First-principles data

Within r2SCAN meta-GGA, CsNp(AsO4)2 (space group P-3) is found to have a Np local moment of 1.84 Bohr magnetons.
Within HSE06+D3, K₂O₄W (space group C2/m) is found to have a formation enthalpy of -2.2 eV/atom. Experimentally, it has a formation enthalpy of -1582 kJ/mol (298.15 K, assessed thermochemical value).
Sb6O5F8 (space group P1) was studied in r2SCAN and r2SCAN+rVV10, where its high-frequency dielectric constant equals 3.36, its ionic dielectric constant equals 18.6, its index of refraction (n) equals 1.83, its birefringence magnitude equals 0.174, its optical reflectivity at photon energies below Eg equals 0.086 and its electronic polarizability equals 33.7 Å³ per formula unit.
the Ga₅NiSc(100) surface (space group P4/mmm) (nonmagnetic calculation) was studied in r2SCAN meta-GGA, where its specific surface energy equals 1.1 J/m2.
Within HSE06 hybrid DFT, a Re atom occupying an In site (ReIn) in a-InGaZnO (atomic ratio In:Ga:Zn:O = 14.3:14.3:14.3:57.1) (⟨…⟩ over sites) (remark: this method missed its lab check; a learned potential made the glass) is found to have a +2 → +3 charge transition level above the valence band top, atoms fixed in the relaxed structure of charge state +2 of 0.58 eV, an unrelaxed charge transition level, energy below E_CBM, +2 → +3 in the +2 geometry of 2.11 eV, a +1 → +2 charge transition level above the valence band top, atoms fixed in the relaxed structure of charge state +1 of 1.05 eV and an unrelaxed charge transition level, energy below E_CBM, +1 → +2 in the +1 geometry of 1.64 eV.
GeLi₂MoN₄ (space group I4̄) was studied in r2SCAN meta-GGA, where its hull distance equals 65 meV/atom, its atomization energy per atom equals 4.54 eV/atom and its crystal density equals 4.18 g/cm³.
Within r2SCAN+U, MnO₆PtSn (space group P4₂nm) is found to have a Mn-site Vzz of 1.61 ×10²¹ V/m², a quadrupole asymmetry parameter for manganese of 0.24, a Mn quadrupolar coupling magnitude of 12.8 MHz, a max. NQR freq. (Mn) of 3.80 MHz, a Sn-site Vzz of -6.19 ×10²¹ V/m² and a quadrupole asymmetry parameter for tin of 0.88.
BiHfO₆Sr₂ (space group P2₁/c) was studied in r2SCAN meta-GGA, where its nearest-neighbour Hf–O distance equals 2.08 angstrom, its nearest-neighbour Bi–O distance equals 2.23 angstrom and its nearest-neighbour Sr–O distance equals 2.50 angstrom.
Within r2SCAN+rVV10 and r2SCAN, CuHgSI (space group Pna21) is found to have a maximum longitudinal piezoelectric coefficient e33* of 0.33 C m⁻², a largest longitudinal piezoelectric modulus d of 10.5 pC/N, a maximum shear piezoelectric charge constant of 20.2 pC/N, a hydrostatic charge coefficient dh (absolute value) of 3.9 pC/N, an effective g33 along the optimum direction of 81.6 mV m/N and a max. coupling kt² of 1.4 %.
Al4GeS4 (space group Pa-3) was studied in r2SCAN shifted to the HSE06 gap, where its E_onset (direct absorption, α = 10/μm) equals 3.83 eV, its α_dir(589 nm) equals 0.00 per μm and its maximum theoretical PV efficiency for a 0.5-micrometer-thick absorber (direct absorption only) equals 0.6 %.
SnTa₄W₃ (space group Im3̄m) was studied in r2SCAN+rVV10, where its magnetization M equals 0.0 μB/atom.
Within r2SCAN meta-GGA, B₄MnMoV₂ (space group Pmm2) is found to have a magnetization M of 0.0 μB/atom.
A Cu-on-Sc antisite defect (CuSc) in Cu₂GaO₄Sc (space group P3̄m1) (defect formation energy minimized over growth conditions) was studied in r2SCAN with HSE06 band edges, where its E_f(q = -1, EF = E_VBM) equals 1.49 eV and its E_f(q = -2, EF = E_VBM) equals 3.89 eV.
Within r2SCAN meta-GGA, Sr3Pd4As4 (space group Immm) is found to have a volume per atom of 22 Å3/atom.
TbPd2Ge (space group Pnma) was studied in r2SCAN meta-GGA, where its unscreened free-carrier plasma energy ħω_p equals 2.34 eV, its smallest principal Drude plasma energy ħω_p equals 1.89 eV, its energy of the lowest-lying plasmon equals 13.28 eV, its percentage of solar radiation absorbed by an opaque slab equals 46 %, its visible transmittance T_vis at a film thickness of 10 nm equals 23 % and its hyperbolic window width equals 0.00 eV.
a Hg₀.₁₈₇₅Cd₀.₅₆₂₅Mg₀.₂₅S₀.₀₆₂₅Se₀.₉₃₇₅/ZnTe heterostructure (substrate: ZnTe(001)) was studied in HSE06 + SOC, where its conduction-band offset (ZnTe minus Hg₀.₁₈₇₅Cd₀.₅₆₂₅Mg₀.₂₅S₀.₀₆₂₅Se₀.₉₃₇₅) equals 1.342 eV, its valence-band offset (Hg₀.₁₈₇₅Cd₀.₅₆₂₅Mg₀.₂₅S₀.₀₆₂₅Se₀.₉₃₇₅ minus ZnTe) equals -0.842 eV, its calculated bandgap of Hg₀.₁₈₇₅Cd₀.₅₆₂₅Mg₀.₂₅S₀.₀₆₂₅Se₀.₉₃₇₅ equals 1.489 eV and its calculated bandgap of ZnTe equals 1.989 eV.
Within HSE06 hybrid DFT, AgCd₂InS₄ (space group I4̄2m) (ε_biax = -3% in the (001) plane) is found to have a minimum optical phonon frequency ω_min at the Γ point (imaginary modes negative) of 45.25 cm⁻¹.
the Al₀.₅Ca₀.₅O₀.₉₁N₀.₂₃–Si₃Ge interface was studied in dielectric-dependent PBE0 (remark: a learned potential made the glass; this method failed its lab check), where its calculated Eg of the dielectric equals 4.317 eV.
CoMg₃Sc₂ (space group P4/mmm) was studied in r2SCAN meta-GGA, where its largest site-resolved magnetic moment equals 1.52 Bohr magnetons, its saturation magnetization equals 0.00 T, its magnitude of the spin polarisation of the Fermi-level density of states equals 0.00 % and its energy change from FM to the most stable non-FM ordering equals -10 meV per magnetic atom.
Within r2SCAN+rVV10, CsFH₃O₃P (space group P2₁/c) is found to have an elastic tensor component C44 of 15.1 GPa, an elastic tensor component C55 of 11.2 GPa, an elastic tensor component C66 of 9.4 GPa, an elastic tensor component C15 of 5.3 GPa, an elastic tensor component C25 of 1.9 GPa and an elastic tensor component C35 of 5.9 GPa.
InSb was studied in r2SCAN+rVV10, where its magnetization M equals 0.0 μB/atom.
Within r2SCAN meta-GGA, Sr3Pt4In4 (space group Immm) (remark: metallic, and in good metals electrons carry most of the heat) is found to have a ratio of bulk to shear moduli (K/G) of 3.97, a speed of sound (longitudinal) of 3.31 km/s, a sound velocity vT (shear mode) of 1.44 km/s, a mean sound velocity vm of 1.63 km/s, a Debye temp. of 169 K and a minimum phonon thermal conductivity of 0.42 W/m-K.
Ag2ZnI4 (space group I-42m) was studied in r2SCAN+rVV10, where its conduction-band effective mass parallel to the ab plane equals 0.26 m0 and its me*[001] equals 0.29 m0.
Within HSE06 hybrid DFT, Br₄KLiNa₂ (space group Cmcm) is found to have a calculated minimum direct band gap of 5.51 eV, a calculated band gap with SOC of 5.37 eV and a calculated direct band gap with SOC of 5.37 eV.
TiSi on diamond(110) was studied in r2SCAN meta-GGA, where its areal energy density of the interface equals 3.30 J/m2.
Ga₄GeS₄ (space group Pa3̄) was studied in HSEsol, where its static εr equals 11.
Within r2SCAN+rVV10, hexagonal Mg (0001)/tetragonal AgLaOS (001) is found to have a minimum atom–atom distance between film and substrate of 2.43 angstrom.
Within r2SCAN+U, Cl₉K₃Mg₂Pu (space group P3̄m1) is found to have a Cl 3p orbital occupancy per atom of 5.7 and a DOS-weighted average of E − E_VBM over occupied Cl 3p states of -5.95 eV.
The (010) surface of Sc2MnRh3 (space group Cmmm) (13.1 Å film) was studied in HSE06 hybrid DFT, where its electronic DOS in a window of about ±0.2 eV centered on the Fermi energy equals 0.294 states/eV per atom, its spin polarization around the Fermi energy equals 0.53 % and its highest spin moment of any atom equals 4.210 Bohr magnetons.
Li₆N₄W (space group P4₂/nmc) was studied in r2SCAN meta-GGA, where its hole polaron coupling constant α equals 2.0 and its electron Fröhlich coupling constant equals 2.0.
Within r2SCAN meta-GGA, NaLi3BaB6O12 (space group R-3) is found to have a conduction-band effective mass parallel to the ab plane of 0.64 m0 and a me*[001] of 0.69 m0.
Within r2SCAN meta-GGA, Al₄LaNi (space group Cmcm) is found to have a colour parameter L* of 80, a color coordinate a* of 0.00, a CIE 1976 b* coordinate of 1 and a chroma in the CIE L*a*b* colour space of 1.